r²SCAN+rVV10 with HSE06 band edges run on trigonal Se (P3121, No. 152), substitutional phosphorus finished: unpaired electron number in the q = 0 state = 1, unpaired electron number in the q = -1 state = 0.00
DFT-r2SCAN run on stibiopalladinite (Pd5Sb2) finished: volume per atom = 17.0 A^3/atom; vs observed: volume = 16.54 Å³/atom (diffraction)
r²SCAN+U run on YFe3(BO3)4 (P3121, No. 152) finished: EFG tensor eigenvalue Vzz for Y = -3.83 ×10²¹ V/m², EFG asymmetry parameter η at the Y site = 0.52
DFT-r2SCAN run on TiNiRhSn (I-4m2, No. 119) finished: avg. Bader charge (Ti) = 1.41 e, avg. Bader charge (Ni) = -0.39 e, avg. Bader charge (Rh) = -1.17 e, avg. Bader charge (Sn) = 0.15 e
DFT-HSE06 run on CsRbMgSn (Amm2, No. 38) finished: calculated band gap = 0.48 eV
DFT-r2SCAN run on NbGe (P212121, No. 19) finished: plasma frequency ωp = 1.97 eV, √⟨v_F²⟩ = 2.87 ×10⁵ m/s, product of electrical resistivity ρ and carrier mean free path λ = 39.8 ×10⁻¹⁶ Ω m², smallest intraband plasma frequency = 1.88 eV, maximum plasma frequency = 2.02 eV, resistivity–mean free path product along the best axis = 35.9 ×10⁻¹⁶ Ω m²
DFT-r2SCAN run on Hf3CSe3 (P21/m) finished: density of states at the Fermi level with spin-orbit coupling = 0.20 per eV per atom
DFT-r2SCAN run on Ba2GeS3F2 (Pnma, No. 62) finished: high-frequency dielectric constant = 3.96, lattice contribution to the static dielectric constant = 5.22, refractive index (RI) = 1.99, birefringence magnitude = 0.130, below-bandgap Fresnel reflectance = 0.110, electronic contribution to the polarizability = 21.8 Å³ per formula unit